DFT results

crystal; space group; case; theory; remark; result; experimental value
CdSnSbP; Cc, #9; Al_{Sn} center, optimal growth conditions for forming the defect; r²SCAN+rVV10 with HSE06 band edges; -; defect formation enthalpy with the Fermi energy at midgap 0.69 eV; -
Ba3Ga2Ge2; Immm, #71; -; r2SCAN meta-GGA; -; formation energy per atom -0.68 eV per atom; -
NaMgF3; Pnma; -; r2SCAN meta-GGA; -; "closest Mg–F contact distance 1.98 Å; closest Na–F contact distance 2.27 Å"; -
Y7In3N2; Cmmm, #65; -; r2SCAN meta-GGA; -; maximum ρλ over the transport axes 42.8 ×10⁻¹⁶ Ω m²; -
W2Pt3Pd; Pmm2, #25; -; r²SCAN+D3(BJ); -; D(E) averaged from about 0.4 eV below to about 0.4 eV above E_F 0.503 states/eV per atom; -
V2CrMn3; R-3m, #166; fixed Mo2CrMn3 cell; DFT-LDA; -; D(E) averaged from about 0.2 eV below to about 0.2 eV above E_F 1.904 states/eV per atom; -
ordered In1.5Ga0.5O3; R-3, #148; Cl_{O} center, site (0.02, 0.2, 0.4), multiplicity 18, Wyckoff letter f; r²SCAN with HSE06 band edges; further charges may be stable; "(+1/0) defect level above the top of the valence band 2.97 eV; donor ionization energy (+1/0) 0.02 eV"; -
Fe2Co3Mn4; C2/m, #12; fixed Fe2Co3Pt4 cell; r2SCAN meta-GGA; -; "D(E) averaged from about 0.2 eV below to about 0.2 eV above E_F 0.635 states/eV per atom; spin polarisation near the Fermi level -49.53 %; maximum site-projected spin moment 3.871 Bohr magnetons"; -
BL TaNi2S2; -; -; r²SCAN+rVV10; -; "out-of-plane interlayer force constant per unit area 75.1 GPa/nm; shear stiffness per unit area 18.0 GPa/nm; interlayer gap d_gap (nucleus to nucleus) 2.768 Å"; -
antiperovskite Ca3SnO; Pm-3m, #221; CB electrons; r²SCAN + SOC; The undoped crystal's own electrons and holes change the coefficient by 10 μV/K or more up to 10¹⁸ per cm³ at 300 K, up to 10¹⁹ at 600 K and up to 10²⁰ at 900 K, and the second set's often at heavier doping and lower temperature too. Those values hang on the gap, and on giving electrons and holes the same relaxation time. r2SCAN usually makes a gap too narrow. HSE06 gives these bands a gap of 0.23 eV; "absolute Seebeck coefficient S(T = 300 K) at doping level N = 1e+18 cm⁻³ -110 uV/K; absolute Seebeck coefficient S(T = 300 K) at doping level N = 1e+19 cm⁻³ -117 uV/K; absolute Seebeck coefficient S(T = 300 K) at doping level N = 1e+20 cm⁻³ -50 uV/K"; -
Li3Pd4Te; I4/mmm, #139; -; r²SCAN+rVV10; -; net spin moment 0.00 μ_B/atom; -
Cu3CrF8; C2, #5; -; r²SCAN+U; -; "magnetization 0.075 T; spin polarization ratio at the Fermi level 100 %"; -
La8PTe4S3; R-3m, #166; V_{S}^× center, S-rich conditions; r²SCAN+rVV10; -; E_f 5.64 eV; -
Ca2SnBi; P4/mmm, #123; -; BEEF-vdW; -; D(E) averaged from about 0.4 eV below to about 0.4 eV above E_F 0.467 states/eV per atom; -
Ba5In3Ga2Sn; P-6m2; -; r2SCAN meta-GGA; -; "optical dielectric constant (real part, 633 nm) 0.51; imaginary relative permittivity (2nk) at 633 nm 22"; -
Sn6Te3Se2S; C2/m; -; r²SCAN+rVV10; -; "elastic modulus c44 50.0 GPa; elastic modulus c55 50.2 GPa; elastic modulus c66 33.3 GPa; elastic modulus c15 -21.7 GPa; elastic modulus c25 21.9 GPa; elastic modulus c35 -0.1 GPa"; -
C6H13N3O2S; P-1, #2; -; HSE06 hybrid DFT; -; "calculated lowest direct bandgap 5.52 eV; calculated E_gap with SO coupling 5.46 eV"; -
L12 TaCo3; -; uniaxially strained by +3% along [111]; r2SCAN meta-GGA; -; volume per atom 11.9 A^3/atom; unstrained TaCo3 (Pm-3m): volume 12.36 Å³/atom (diffraction)
BaAl2Si2O8; P21/c; -; r2SCAN meta-GGA; -; volume per atom 14.4 A^3/atom; volume 14.35 Å³/atom (diffraction)
rock-salt YbS; -; -; DFT (PBEsol); the same as without the splitting, since it is a metal in PBEsol; highest Γ-point phonon frequency including LO-TO splitting 241 1/cm; zone-centre LO phonon 272 cm⁻¹ (IR)
In0.4375Ga0.5625Sb/In0.125Al0.8125Ga0.0625Sb on GaSb(001); -; -; HSE06 + SOC; -; "CBM of In0.125Al0.8125Ga0.0625Sb relative to In0.4375Ga0.5625Sb 0.554 eV; VBM of In0.4375Ga0.5625Sb relative to In0.125Al0.8125Ga0.0625Sb 0.438 eV; calculated band gap of In0.4375Ga0.5625Sb 0.326 eV; calculated band gap of In0.125Al0.8125Ga0.0625Sb 1.32 eV"; -
AgAuTeSe3; P2_1/m, #11; Sb_{Se} center, Wyckoff position 4f (0.06, 0.01, 0.29), growth conditions most favorable for the defect; r²SCAN+rVV10 with HSE06 band edges; -; defect formation enthalpy with the Fermi energy at midgap 0.95 eV; -
Ca2YSbO6; R3, #146; -; r2SCAN meta-GGA; -; bulk elastic modulus 143 GPa; -
BSiAsN4; R3; -; HSE06+BSE; -; "E_B of the lowest-lying direct exciton 1.098 eV; energy of the lowest optically active exciton 4.558 eV; refractive index at 589 nm including excitonic effects 2.033"; -